DFT results

monoclinic Sr$_2$Ga$_2$Al$_2$TeS$_7$ [#8] by r²SCAN0 => computed band gap E$_g$ 4.70 eV
trigonal WMo$_2$S$_5$Te [#156], +1% biaxial strain parallel to (0001) by GFN1-xTB (tight binding) (remark: doubtful: it relaxed to a cell whose proportions differ from the given one's by over 8%) => computed band gap E$_g$ 0.21 eV
tetragonal Cu$_2$HgPbS$_4$ [#121] by rSCAN => computed band gap E$_g$ 0.00 eV
monoclinic SbTe$_2$ [#12], in the AsTe$_2$ lattice by PBEsol => computed band gap E$_g$ 0.00 eV
rhombohedral PtZr$_3$S$_6$Se$_2$ [#166] by LDA (remark: doubtful: the gap is so narrow that the bands may be crossed or inverted) => computed band gap E$_g$ 0.13 eV
tetragonal MgLa$_2$Y [#99], +0.8% biaxial strain parallel to (001) by PBEsol => computed band gap E$_g$ 0.00 eV
rhombohedral CIN [#160] by HISS+SOC => computed band gap E$_g$ 6.01 eV
trigonal Gd$_2$PoS$_2$ [#164] by HSE06 => computed band gap E$_g$ 2.17 eV
hexagonal Zr$_6$GeP$_2$ [#189] by HSE06 => computed band gap E$_g$ 0.00 eV
rhombohedral Ca$_2$PbSnTe$_4$ [#166] by HSE06 => computed band gap E$_g$ 1.73 eV
monoclinic Sn$_3$S$_4$Se$_2$ [#12], two-dimensional crystal, 2 layers thick by HSE06@PBE => computed band gap E$_g$ 1.63 eV
ZnTe [F-43m] by r²SCAN0 => computed band gap E$_g$ 3.21 eV [observed: band gap 2.26 eV (298 K)]
rhombohedral CsBa$_2$IO$_6$ [#148] by HSE06 => computed band gap E$_g$ 4.50 eV
SrSn$_2$Ge$_2$, slab model of the (11$\bar{2}$0) surface, thickness ≈ 10 Å, indices referred to the ordered cell, Pb substituted for the outermost Sn by HSE06 => computed band gap E$_g$ 0.00 eV
rhombohedral MgPb$_3$S$_4$ [#166], (11$\bar{2}$0) surface plane, 4.0 Å thick by LDA => computed band gap E$_g$ 2.16 eV
tetragonal Cs$_2$NaNbOF$_5$ [#107] by HSE06 => computed band gap E$_g$ 3.24 eV
HgHf2Zr3Ta2O16 [P1] by HSE06 => computed band gap E$_g$ 4.17 eV
tetragonal BaAg$_4$Br$_6$ [#121] by HSE06 => computed band gap E$_g$ 3.06 eV
trigonal KAlSiO$_4$ [#159] by HSE06 => computed band gap E$_g$ 6.34 eV
orthorhombic Be$_4$Se$_3$O [#38] by HSE06 => computed band gap E$_g$ 1.85 eV
tetragonal LaHf$_2$Al$_4$ [#139], in the LaNb$_2$Al$_4$ lattice by PBEsol => computed band gap E$_g$ 0.00 eV
rhombohedral Mg$_4$Au$_2$In [#166] by r²SCAN => computed band gap E$_g$ 0.00 eV
rhombohedral Ti$_4$Ru$_3$ [#148] by HSE06 => computed band gap E$_g$ 0.00 eV
trigonal Be$_4$Zn$_4$S$_7$Se [#156] by HSE06 => computed band gap E$_g$ 3.83 eV
triclinic C$_4$H$_{20}$B$_4$Br$_2$N$_2$O$_6$ [#2], under 3 GPa pressure by HISS+SOC => computed band gap E$_g$ 5.51 eV
monoclinic Ba$_6$Sn$_7$S$_{20}$ [#15] by r²SCAN+rVV10 => computed band gap E$_g$ 1.94 eV
monoclinic Cd$_2$GaAlSb$_2$Te$_2$ [#6] by r²SCAN+rVV10 => computed band gap E$_g$ 1.06 eV
trigonal BaMgAu$_2$Al$_2$ [#164], (11$\bar{2}$0) surface plane, 6.7 Å thick by HSE06 => computed band gap E$_g$ 0.00 eV
ZnCd5O6 [R32] by HSE06 => computed band gap E$_g$ 1.16 eV [observed: ZnCd5O6 (alloy, Fm-3m): band gap 1.09 eV (film, ARPES)]
orthorhombic VPd$_5$ [#65], (010) surface plane, 11.4 Å thick by HISS => computed band gap E$_g$ 0.00 eV
MnFe2Al3 [Cmmm], at 2 GPa by PBEsol => computed band gap E$_g$ 0.00 eV
wurtzite magnesium telluride by r²SCANh => computed band gap E$_g$ 3.65 eV [observed: band gap 3.49 eV (β, wurtzite, direct)]